Task: estimate the DFT-r2SCAN result for Zr5Mn (C2/m).
Answer: volume 21.7 Å³ per atom

Q: What does DFT-r2SCAN give for Rb₂Zn(SO₄)₂·6H₂O (P2₁/c)?
A: The mean Bader charge (Rb) is 0.91 e, the mean Bader charge (Zn) is 1.45 e, the mean Bader charge (H) is 0.64 e, the mean Bader charge (S) is 4.06 e and the mean Bader charge (O) is -1.36 e.

Q: What does r2SCAN+U give for MnSbO₄ (Cm)?
A: The net spin moment (with spin-orbit coupling) is 4.00 μB per formula unit.

Q: What does DFT-r2SCAN give for Al₅Co₄Fe (P4/mmm) (remark: metallic, and in good metals electrons carry most of the heat)?
A: The bulk over shear modulus is 1.35, the longitudinal sound speed is 7.33 km/s, the transverse sound speed is 4.48 km/s, the mean sound speed is 4.94 km/s, the Debye temperature is 650 K and the minimum lattice thermal conductivity is 1.8 W/(m K).

Q: What does PBEsol + spin-orbit coupling give for A15 IrNb₃?
A: The superconducting gap is 1.0 meV, the gap spread is 28 %, the London penetration depth is 69 nm, the coherence length is 40 nm, the Sommerfeld coefficient with phonon enhancement is 14 mJ/(K² mol of formula units) and the states of both spins at Fermi level is 0.85 per eV per atom.

Task: estimate the the study of a defect (r2SCAN, along one configuration coordinate) result for an arsenic dopant on a selenium site in silicon diselenide (I-42d).
Answer: room-temperature width of the acceptor's emission band 0.38 eV and defect's Huang-Rhys factor 8.8

Q: What does DFT-r2SCAN give for Ag₄SbS₅ (I4/m) (remark: metallic, and in good metals electrons carry most of the heat)?
A: The bulk over shear modulus is 3.01, the longitudinal sound speed is 4.13 km/s, the transverse sound speed is 1.98 km/s, the mean sound speed is 2.23 km/s, the Debye temperature is 247 K and the minimum lattice thermal conductivity is 0.63 W/(m K).

Task: estimate the DFT-r2SCAN result for RbLuP2S6 (P-1).
Answer: distance to the next valence band 0.10 eV

Q: What does DFT-HSE06 give for SbSe2 (C2/m)?
A: The formation energy is -0.22 eV per atom.

Q: What does r2SCAN+D4 give for a sodium dopant on an indium site in indium(III) nitride (1 in 24)?
A: The net spin moment of the cell is 2 μB and the largest spin moment on one atom is 0.367 μB.

Task: estimate the DFT-r2SCAN result for CuNaK₂F₆ elpasolite.
Answer: energy above hull 0.0 meV/atom, cohesive energy 3.80 eV/atom and density 3.37 g/cm³

Task: estimate the BEEF-vdW result for Cu₃Pd₇ (C2/m).
Answer: density of states within about 0.4 eV of the Fermi level 1.012 states/eV per atom

Task: estimate the DFT-r2SCAN result for PuCeO₄ (R-3m).
Answer: nearest neighbours (Pu–O) 2.33 Å and nearest neighbours (Ce–O) 2.35 Å

Q: What does DFT-HSE06 give for U₂Ra₃N₆ (I4/mmm)?
A: The calculated least direct gap is 0.55 eV, the calculated band gap with spin-orbit coupling is 0.21 eV and the calculated least direct gap with spin-orbit coupling is 0.24 eV.

Q: What does r2SCAN+rVV10 give for MnIr(110) [P4/mmm]/GdNbO₄(010) [C2/c]?
A: The shortest distance across is 1.98 Å and the interface dipole is 0.96 eV.

Q: What does DFT-r2SCAN give for CdMg₂S₃ (Fdd2)?
A: The Frohlich binding (hole) is 95 meV and the Frohlich binding (electron) is 38 meV.

Q: What does DFT-r2SCAN give for Rh₄Sr₃As₄ (I-43m)?
A: The unscreened plasma energy of free electrons is 2.48 eV, the lowest plasmon is 11.67 eV, the plasmonic quality −ε1/ε2 at 633 nm is 0.09, the sunlight absorbed by an opaque piece is 50 %, the daylight through a 10 nm film is 36 % and the mean interband ε2 from 800 to 2500 nm is 24.

Q: What does r2SCAN + spin-orbit coupling give for mobile electrons in WYN₃ (C2/c)?
A: The Seebeck coefficient at 300 K (doping 1e+18 per cm³) is -677 μV/K, the Seebeck coefficient at 300 K (doping 1e+19 per cm³) is -479 μV/K, the Seebeck coefficient at 300 K (doping 1e+20 per cm³) is -284 μV/K and the Seebeck coefficient at 300 K (doping 1e+21 per cm³) is -103 μV/K.

Q: What does PET-OMat-S (machine-learned potential) give for Sc₄Sb₂PSe (P4/mmm) (on the lattice of Sc4As2PSe)?
A: The elastic constant C44 is 26.88 GPa, the Poisson's ratio (Hill average) is 0.303, the longitudinal speed of sound in a polycrystal is 5.830 km/s, the transverse speed of sound in a polycrystal is 3.101 km/s and the elastic Debye temperature is 379.3 K.

Q: What does DFT-r2SCAN give for Zn₂Pd₉W (P4/mmm)?
A: The formation energy is -0.26 eV per atom.

Q: What does DFT (LDA) give for AuCs₂Cl (Cmcm)?
A: The lowest optical phonon at the zone centre (negative if imaginary) is 20.09 cm⁻¹.

Task: estimate the GW (G0W0 from r2SCAN) result for weberite-type calcium pyroantimonate.
Answer: calculated least direct gap 4.84 eV, quasiparticle weight at valence top 0.78, quasiparticle weight at conduction bottom 0.84, calculated band gap with spin-orbit coupling 4.57 eV and calculated least direct gap with spin-orbit coupling 4.85 eV
In the lab, Ca2Sb2O7 (Imma) shows an optical gap of 4.5 eV (from a Tauc plot, at an unstated temperature, by diffuse reflectance, on a powder).

Q: What does r2SCAN+rVV10 give for MgLaSb₂ (P4/nmm)?
A: The unscreened plasma energy of free electrons is 3.62 eV, the least unscreened plasma energy over polarisations is 2.28 eV, the lowest plasmon is 13.82 eV, the sunlight absorbed by an opaque piece is 53 %, the daylight through a 10 nm film is 40 % and the width of hyperbolic range is 0.00 eV.

Task: estimate the DFT-r2SCAN result for PrRh3B2 (P6/mmm).
Answer: phonon energy below which half of the resistivity at 77 K lies 10 meV